Formula; Symmetry; Case; Method; Volume [Å³ per atom]; observed
YCu₃Rh₄O₁₂; Im-3; -; r2SCAN+U; 10.3; -
CuV₄Te₈; F-43m; -; r2SCAN+rVV10; 25.0; -
Ag₂Cu₃; C2/m; -; r2SCAN+rVV10; 13.6; -
Sc₅PS₄; Immm; -; DFT (r2SCAN); 17.9; -
HfIn; Pbcm; no spin; DFT (r2SCAN); 21.8; -
AmCm₄O₁₀; R-3m; -; DFT (r2SCAN); 13.2; -
Sr2Pt3AuSn4; P-4m2; -; DFT (r2SCAN); 23.6; -
Ge₆Se₅Te; C2/m; ε_[100] = -3%, uniaxial; DFT (r2SCAN); 23.2; -
ordered Hg₀.₂₅Zn₀.₇₅S; Amm2; chemically ordered, Imm2; hybrid DFT (HSE06); 21.4; -
NbCu₃Al; Cmcm; ε_[001] = -1.5%, uniaxial; PET-OMAD-S (machine-learned potential); 13.3; -
MgTiPd₂; Immm; -; DFT (PBEsol); 15.4; -
Pt₃Pd; I4/mmm; +3% (001) biaxial strain; r2SCAN+SOC; 15.4; -
CuZnSeS; R3m; -; DFT (r2SCAN); 19.8; -
alpha-quartz BeF2; P3121; -; rev-vdW-DF2; 11.1; volume 11.21 Å³/atom (100 K, diffraction)
Pd₈InAl₂; C2/m; -; DFT (r2SCAN); 15.1; -
La₂Pd₃Au₄; Fmmm; -3% (100) biaxial strain; DFT (r2SCAN); 19.4; -
HfCoGa₂; Cmcm; +2% (100) biaxial strain; PET-OMat-S (machine-learned potential); 15.6; unstrained HfCoGa2 (I4mm): volume 15.17 Å³/atom (diffraction)
Sc₄CuGaO; Cmcm; -; DFT (r2SCAN); 17.7; -
Cu3PSe2S2; Pmn21; -; DFT (r2SCAN); 18.6; -
HfSn₃Zr₄N₂; Fmmm; -; hybrid DFT (HSE06); 19.3; -
Mg6TiO8; Fm-3m; -; DFT (r2SCAN); 9.9; -
NbVFe; Imma; -; DFT (r2SCAN); 14.2; -
CoNiPd4; C2/m; -; DFT (r2SCAN); 13.9; -
NiPd₂O₃; P4₂/mmc; -; r2SCAN+U; 12.0; -
15R-SiC; -; ε_[11-20] = +0.8%, uniaxial; non-SCC DFTB (tight binding); 10.6; unstrained SiC (P3m1): volume 10.34 Å³/atom (diffraction)
VWSiC₃; P3m1; -; DFT (PBEsol); 11.4; -
MnFePt₂; I-4m2; -; DFT (r2SCAN); 14.4; -
Ag5Br4Cl2; C2/m; -; r2SCAN+rVV10; 25.1; -
CsRb4AgO2Te; P4/mmm; -; MACE-MPA-0 (machine-learned potential); 36.1; -
KVP4O12; C2/m; -; r2SCAN+U; 14.8; -
Y₃CuS₆; P-1; -; r2SCAN+D3(BJ)-ATM; 21.9; -
Ba₁₂IrPd₆; R-3; -; DFT (r2SCAN); 40.1; -